DFT results

r2SCAN meta-GGA predicts that Mg₂AgAu₉ (P4/mmm) has an intensity reflection coefficient at 450 nm of 50 %, an intensity reflection coefficient at 550 nm of 65 %, an intensity reflection coefficient at 633 nm of 84 % and an intensity reflection coefficient at 650 nm of 86 %.
r2SCAN meta-GGA predicts that the (010) surface of KNdW2O8 (C2/m) (ending in Nd over 2 O and W) has a change in distance of the outermost Nd atoms from the slab midplane on relaxation of -0.54 Å.
r2SCAN meta-GGA gives FeNi₃Al₄ (P4/mmm) a stiffness coefficient c11 of 227 GPa, a stiffness coefficient c12 of 126 GPa, a stiffness coefficient c13 of 130 GPa, a stiffness coefficient c33 of 186 GPa, a stiffness coefficient c44 of 131 GPa and a stiffness coefficient c66 of 125 GPa.
r2SCAN meta-GGA gives Zn₃Ta₂O₈ (C2/c) a V/N of 11.2 Å^3/atom. Measurements on it find a volume of 12.26 Å³/atom (diffraction).
r2SCAN meta-GGA gives Mg4IrBi (C2/c) a ρλ figure of merit along the worst transport axis of 47.2 ×10⁻¹⁶ Ω m².
r2SCAN meta-GGA predicts that YCu₈Ga₄ (I4/mmm) has a ⟨V_Bader⟩(Y) of 14.9 Å3, a ⟨V_Bader⟩(Cu) of 13.6 Å3 and a ⟨V_Bader⟩(Ga) of 13.9 Å3.
HSE06+D3 gives chalcopyrite zinc tin diarsenide (I4̄2d) (remark: of the electrons alone, at long wavelengths) a refractive index of 3.41 and an optical birefringence of 0.00928.
r2SCAN meta-GGA gives Ca₄Ta₂O₉ (P3̄c1) an incompressibility of 128 GPa.
r2SCAN meta-GGA gives LaPd₃S₄ (Pm3̄n) a maximum phonon frequency of 343 cm⁻¹, an average phonon frequency ⟨ω⟩ of 196 cm⁻¹, a first-moment Debye temperature of 376 K, a largest gap in the phonon spectrum of 45 cm⁻¹, an E_ZPE of 36.5 meV per atom and a constant-volume specific heat (Cv, 298 K) of 0.311 J/(g K).
a dielectric-dependent hybrid + spin-orbit coupling gives the SrₓPb₁₋ₓHfO₃ (x = 0.5)/strontium hafnate heterojunction, (001) orientation, at the in-plane lattice constant of SrHfO₃ a band offset VBM(Sr₀.₅Pb₀.₅HfO₃) − VBM(SrHfO₃) of 1.232 eV, a calculated band gap of Sr₀.₅Pb₀.₅HfO₃ of 4.245 eV and a calculated band gap of SrHfO₃ of 6.437 eV.
r2SCAN shifted to the HSE06 gap gives NaCu₂O₂ (Pnma) a static refractive index n(0) of 2.23, an ε_∞ of 4.97, a 589 nm refractive index of 2.39, a double refraction at long wavelengths of 0.402, a birefringence (λ = 589 nm) of 0.567 and an absorption threshold for vertical transitions at α = 1 μm⁻¹ of 2.78 eV.
r2SCAN meta-GGA predicts that the (101) surface plane of VPd₆In (P4/mmm) (half a plane of Pd termination above Pd and VPd) has a work function Φ of 4.42 eV.
HSE06 hybrid DFT predicts that Cs₃RbCu₂P₂ (Pm) has a V/N of 32.7 Å^3/atom.
r2SCAN meta-GGA predicts that BaIrIn (C2/m) has an interband part of Im ε(ω) at a photon energy of 0.5 eV of 50, an interband part of Im ε(ω) at a photon energy of 0.75 eV of 37, an interband part of Im ε(ω) at a photon energy of 1 eV of 22, an interband part of Im ε(ω) at a photon energy of 1.25 eV of 15, an interband part of Im ε(ω) at a photon energy of 1.5 eV of 14 and an interband part of Im ε(ω) at a photon energy of 2 eV of 11.
r2SCAN+rVV10 gives vanadium pentoxide (001) on a tetragonal zirconia (101) substrate an interfacial work of separation of 0.53 J/m2, a closest atomic contact across the interface of 2.30 Å and an interface dipole potential of 0.10 eV.
r2SCAN meta-GGA predicts that NbPt2 (Immm) has a total e–ph coupling constant of 0.43, a proportion of the total e-ph coupling strength λ carried by the three lowest-lying branches of 37 %, a T_c of 0.47 K, an anisotropic superconducting transition temperature of 0.66 K, a superconducting transition temperature from the McMillan formula of 0.53 K and a superconducting transition temperature from the Allen–Dynes formula of 0.54 K.
r2SCAN meta-GGA predicts that NbRh₂Al₃ (P4/mmm) has a unit cell dimension a of 2.951 Å and a c lattice constant of 9.888 Å.
r2SCAN+U shifted to the HSE06 gap gives SrLaCoRuO₆ (Pc) a refractive index along the a axis at 589 nm of 2.74, a refractive index at 589 nm normal to the ab plane of 2.80 and a refractive index along the b axis at 589 nm of 2.84.
HSE06 hybrid DFT predicts that Mg₂Co₃Ga (R3̄m) (remark: doubtful) has a lowest optical-branch frequency at the BZ center (negative for an imaginary mode) of 100.3 cm⁻¹.
HSE06 hybrid DFT predicts that Sn on Bi's site in BaBiBS4 (C2/m) has a (+1/-1) defect level above the top of the valence band of 1.23 eV and a (+1/-1) defect level below the bottom of the conduction band of 1.56 eV.
the RPA on the volume (on PBEsol's orbitals) predicts that α-Na2PtO3 (C2/c) has a V_0 (RPA) of 11.31 Å^3/atom. In experiments on it, the volume is 11.23 Å³/atom (diffraction).
r2SCAN meta-GGA predicts that Sr3Au4Zn4 (Immm) has an avg. Bader charge (Sr) of 1.43 e, an avg. Bader charge (Au) of -1.17 e and an avg. Bader charge (Zn) of 0.10 e.
r2SCAN meta-GGA predicts that PtSn₄ (P4/nbm) has a Pt 5d contribution to N(E_F) in states per eV per Pt atom of 0.24, a Sn 5s contribution to N(E_F) in states per eV per Sn atom of 0.11 and a Sn 5p contribution to N(E_F) in states per eV per Sn atom of 0.37.
r2SCAN+rVV10 shifted to the HSE06 gap predicts that ScAsS3 (Pnma) has a static refractive index n(0) of 2.80, an ε_∞ of 7.85, a 589 nm refractive index of 3.14, a double refraction at long wavelengths of 0.191, a birefringence (λ = 589 nm) of 0.099 and an absorption threshold for vertical transitions at α = 1 μm⁻¹ of 1.70 eV.